{"formula": "yttrium tetraboride", "sg": "P4/mbm, No. 127", "xc": "r2SCANh", "mean atomic volume [A^3/atom]": 10.1, "measured": "volume = 10.16 Å³/atom (diffraction)"}
{"formula": "BaSr3Sb2O", "sg": "I4mm, No. 107", "xc": "HSE06", "mean atomic volume [A^3/atom]": 32.0}
{"formula": "ditellurium pentoxide", "sg": "P2_1, No. 4", "xc": "r2SCAN+rVV10", "mean atomic volume [A^3/atom]": 13.8, "measured": "volume = 13.85 Å³/atom (diffraction)"}
{"formula": "BaAl2Sb2O7", "sg": "R32, No. 155", "xc": "r2SCAN", "mean atomic volume [A^3/atom]": 17.2}
{"formula": "TaVWMo", "sg": "F-43m, No. 216", "xc": "r2SCAN", "mean atomic volume [A^3/atom]": 15.6}
{"formula": "potassium lanthanum sulfide", "sg": "R-3m, No. 166", "case": "under uniaxial strain of +3% in the [1-100] direction", "xc": "SOGGA", "mean atomic volume [A^3/atom]": 28.3, "measured": "unstrained KLaS2 (R-3m): volume = 28.79 Å³/atom (300 K, diffraction)"}
{"formula": "Rb4CsH5", "sg": "R-3m", "xc": "optB88-vdW", "mean atomic volume [A^3/atom]": 25.8}
{"formula": "CH3F2NOS", "sg": "P-1", "case": "+1% biaxial strain in the (100) plane", "xc": "MACE-MPA-0+D3(BJ) (machine-learned potential)", "remark": "doubtful: it relaxed to a cell whose proportions differ from the given one's by over 8%", "mean atomic volume [A^3/atom]": 12.5}
{"formula": "calcium tungstate", "sg": "I4_1/a, No. 88", "xc": "revPBE+D3", "mean atomic volume [A^3/atom]": 13.2, "measured": "volume = 13.03 Å³/atom (diffraction)"}
{"formula": "NaLi4Pa3Se8", "sg": "R-3m, No. 166", "xc": "r2SCAN", "mean atomic volume [A^3/atom]": 23.8}
{"formula": "Ti2ZnGa", "sg": "P4/mmm, No. 123", "xc": "r2SCAN", "mean atomic volume [A^3/atom]": 15.5}
{"formula": "La2Zn6Ge3", "sg": "P-62m", "xc": "r2SCAN", "mean atomic volume [A^3/atom]": 19.1, "measured": "volume = 19.41 Å³/atom (diffraction)"}
{"formula": "Ag2TeF6", "sg": "P4_2/mnm, No. 136", "xc": "r2SCAN+rVV10", "mean atomic volume [A^3/atom]": 16.8}
{"formula": "L10 AuCu", "sg": "P4/mmm, No. 123", "case": "under uniaxial strain of -1% in the [110] direction", "xc": "HSE06", "mean atomic volume [A^3/atom]": 14.8, "measured": "unstrained AuCu (P4/mmm): volume = 14.39 Å³/atom (diffraction)"}
{"formula": "Ca2Ni3Cu", "sg": "R-3m, No. 166", "xc": "r2SCAN", "mean atomic volume [A^3/atom]": 15.4}
{"formula": "IrCoGa2", "sg": "P4/mmm, No. 123", "xc": "WC", "mean atomic volume [A^3/atom]": 12.8}
{"formula": "RbGdCl4", "sg": "P-1", "xc": "r2SCAN+rVV10", "mean atomic volume [A^3/atom]": 28.4}
{"formula": "ZrNbCu", "sg": "P4/nmm, No. 129", "xc": "r2SCAN", "mean atomic volume [A^3/atom]": 17.5}
{"formula": "Sr3W2O9", "sg": "R-3m, No. 166", "xc": "LDA", "mean atomic volume [A^3/atom]": 12.3}
{"formula": "BaPd2P2", "sg": "I4/mmm", "xc": "MACE-MPA-0 (machine-learned potential)", "mean atomic volume [A^3/atom]": 21.4}
{"formula": "η-AuSn4", "sg": "Ccce, No. 68", "xc": "SevenNet-l3i5 (machine-learned potential)", "mean atomic volume [A^3/atom]": 26.3, "measured": "AuSn4 (Aea2): volume = 24.84 Å³/atom (diffraction)"}
{"formula": "Bi4Te1.5Se1.5", "sg": "R-3m, No. 166", "case": "chemically disordered alloy", "xc": "r2SCAN+rVV10", "remark": "HSE06's gap comes out narrower than the semilocal one, so one of them is wrong", "mean atomic volume [A^3/atom]": 32.9}
{"formula": "Lu4Sb2BiAs", "sg": "R-3m, No. 166", "case": "R-3m ordering, 40% unlike pairs", "xc": "PET-OMAD-S (machine-learned potential)", "remark": "doubtful: it relaxed to a cell whose proportions differ from the given one's by over 8%", "mean atomic volume [A^3/atom]": 26.6}
{"formula": "PbCdOCl2", "sg": "P2_1/c, No. 14", "xc": "r2SCAN", "mean atomic volume [A^3/atom]": 23.0}
{"formula": "Ba2PdMoTe4", "sg": "P1, No. 1", "xc": "r2SCAN", "mean atomic volume [A^3/atom]": 33.5}
{"formula": "TaRu3", "sg": "I4/mmm, No. 139", "xc": "r2SCAN", "mean atomic volume [A^3/atom]": 14.6}
{"formula": "CrCdO6I", "sg": "P312", "xc": "PET-OMat-S (machine-learned potential)", "mean atomic volume [A^3/atom]": 12.7}
{"formula": "iron iodine boracite", "sg": "R3c, No. 161", "xc": "r2SCAN", "mean atomic volume [A^3/atom]": 9.6, "measured": "Fe3B7O13I (F-43c): volume = 9.52 Å³/atom (diffraction)"}
{"formula": "Ti3Ru3IrPt2Sn3", "sg": "Imm2", "case": "+0.75% uniaxial strain along [100]", "xc": "PBEsol", "mean atomic volume [A^3/atom]": 15.6}
{"formula": "Mg4Ir2SnGe", "sg": "P-6m2", "xc": "r2SCAN", "mean atomic volume [A^3/atom]": 18.3}
{"formula": "Ca2Hg11Pb5", "sg": "P-62m, No. 189", "xc": "r2SCAN", "mean atomic volume [A^3/atom]": 27.0}
{"formula": "La7Br12Cl", "sg": "R-3, No. 148", "xc": "r2SCAN+rVV10", "mean atomic volume [A^3/atom]": 32.8}